DFT results

1. hexagonal AgAuZn6 (P-6m2): r2SCAN meta-GGA reflectance (450 nm) 73 %, reflectance (550 nm) 67 %, reflectance (633 nm) 62 %, reflectance (650 nm) 61 %
2. orthorhombic CaSc2O4 (Cmcm), vacant O site (Va_O), site 4c at 0 0.45 0.25, in the growth that favours it most: r2SCAN with HSE06 band edges (remark: further charges may be stable) formation energy with Fermi level in mid gap -1.93 eV
3. tetragonal Sc2Mg2Ag3Zn (P-4m2): r2SCAN meta-GGA quadrupole coupling size (Mg) 0.526 MHz, highest NQR line (Mg) 0.140 MHz, field gradient Vzz (Zn) -0.02 ×10²¹ V/m²
4. monoclinic AgC2N5 (P21/c): r2SCAN with spin–orbit coupling valence spin splitting 0.00 meV, valence spin splitting coefficient α 0.00 eV Å, conduction spin splitting 0.00 meV, conduction spin splitting coefficient α 0.00 eV Å
5. A15 Ta3Sn: AM05 volume 18.2 Å³ per atom; vs expt.: volume = 18.36 Å³/atom (diffraction)
6. rhombohedral TaW2B6 (0001) surface (R-3m): r2SCAN meta-GGA surface energy 2.80 J/m²
7. rhombohedral FrIrCl6 (R-3m): r2SCAN+rVV10 unscreened plasma energy of free electrons 1.16 eV, least unscreened plasma energy over polarisations 0.67 eV, lowest plasmon 0.77 eV, width of clear window above plasmon 0.05 eV, sunlight absorbed by an opaque piece 86 %, daylight through a 10 nm film 96 %
8. trigonal SrSb2O6(10-12) deposited on cubic MgS(100): r2SCAN+rVV10 work of separation 0.99 J/m², shortest distance across 1.99 Å, interface dipole 0.33 eV
9. melilite-type Ba2ZnGe2OS6, electron carriers: HSE06 with spin–orbit coupling Seebeck coefficient at 300 K (doping 1e+18 per cm³) -337 μV/K, Seebeck coefficient at 300 K (doping 1e+19 per cm³) -154 μV/K, Seebeck coefficient at 300 K (doping 1e+20 per cm³) -44 μV/K
10. orthorhombic Rb2CuMnSe4 (Fddd): r2SCAN+rVV10 nearest neighbours (Mn–Se) 2.28 Å, nearest neighbours (Cu–Se) 2.39 Å, nearest neighbours (Rb–Se) 3.48 Å
11. orthorhombic K3H2F (100) surface (Immm), 9.7 Å film: PBEsol+D3(BJ) surface ionization energy 3.51 eV
12. tetragonal LaRuIn5 (P4/mmm): r2SCAN meta-GGA permittivity at 633 nm (ε1) 3.7, permittivity at 633 nm (ε2) 23
13. trigonal TlTbCdCl6 (P-31c): r2SCAN+rVV10 volume 30.3 Å³ per atom
14. monoclinic RbCrSnS4 (Pm): r2SCAN+rVV10 electron effective mass 0.69 electron masses
15. BaSr2Si3O9 (P-1): r2SCAN meta-GGA elastic constant (C24) 7.8 GPa, elastic constant (C25) -2.1 GPa, elastic constant (C26) -5.5 GPa, elastic constant (C34) 9.3 GPa, elastic constant (C35) -2.4 GPa, elastic constant (C36) -1.1 GPa
16. Zr5N2 (C2/c): r2SCAN meta-GGA colour CIELAB (L*) 74, colour CIELAB (a*) 2, colour CIELAB (b*) 2, colour CIELAB (C*) 3
17. tetragonal Gd3TiO (P-4m2): MACE-MPA-0 (machine-learned potential) shear modulus (Hill average) 35.89 GPa, Young's modulus (Hill average) 92.22 GPa, highest zone-centre vibration of the computed cell 380.6 cm⁻¹, Poisson's ratio (Hill average) 0.285, longitudinal speed of sound in a polycrystal 3.890 km/s, transverse speed of sound in a polycrystal 2.134 km/s
18. Mg2NiZn (Fm-3m): LDA (VWN) density of states within about 0.2 eV of the Fermi level 0.385 states/eV per atom, mean Fermi velocity 8.550 10⁵ m/s
19. CsNI (C2/m): r2SCAN+rVV10 hole mass (along b) 1.6 m_e, hole mass (along c) 1.6 m_e
20. rhombohedral GeC (R3m): PET-OMat-S+D3(BJ) (machine-learned potential) volume 11.9 Å³ per atom
21. tetragonal ErBi2O4Br (P4/mmm), electron carriers: r2SCAN with spin–orbit coupling highest power factor over relaxation time (300 K) 2.3 ×10¹⁰ W/(m K² s), highest power factor over relaxation time (600 K) 6.4 ×10¹⁰ W/(m K² s), highest power factor over relaxation time (900 K) 11 ×10¹⁰ W/(m K² s)
22. trigonal ZnAu11Ga9Sb9 (P31m): r2SCAN meta-GGA density of states within about 0.4 eV of the Fermi level 0.345 states/eV per atom
23. orthorhombic CaYThSb3 (Imm2): r2SCAN meta-GGA density 6.29 g/cm³, energy above competing phases 6 meV/atom, cohesive energy 4.57 eV/atom, states at Fermi level 0.03 per eV per atom
24. rhombohedral Mg3Ag4 (R-3): r2SCAN meta-GGA resistivity times mean free path along worst axis 10.5 ×10⁻¹⁶ Ω m²
25. monolayer BiOBr on Pt(100): r2SCAN+rVV10 with HSE06 band edges (remark: this method failed a lab check: a barrier's change between two contacts, against spectra) hole barrier 3.276 eV
26. monoclinic LaHoS3 (P21/m): r2SCAN meta-GGA nearest neighbours (Ho–S) 2.63 Å, nearest neighbours (La–S) 2.87 Å
27. hexagonal Y3Ag3Zn2 (P-62m): r2SCAN meta-GGA formation energy -0.28 eV per atom
28. Ir3Zn (I4/mmm), (100) surface, 5.7 Å film: HSE06 hybrid DFT calculated band gap 0.00 eV
29. orthorhombic Mg8IrZn2 (Imm2): r2SCAN meta-GGA field gradient Vzz (Zn) 2.35 ×10²¹ V/m², field gradient's asymmetry (Zn) 0.54, quadrupole coupling size (Zn) 6.94 MHz, highest NQR line (Zn) 1.98 MHz
30. Pt(001) bonded to brookite-structured TiO2(110): r2SCAN+rVV10 spacing 2.02 Å
31. monoclinic BaTeF6 (P21/c): r2SCAN meta-GGA mean Bader charge (Ba) 1.76 e, mean Bader charge (Te) 2.79 e, mean Bader charge (F) -0.76 e
32. rhombohedral Bi2Sn3As6 (R3m): DFT (PBEsol) (remark: without LO-TO splitting) highest zone-center phonon 178 cm⁻¹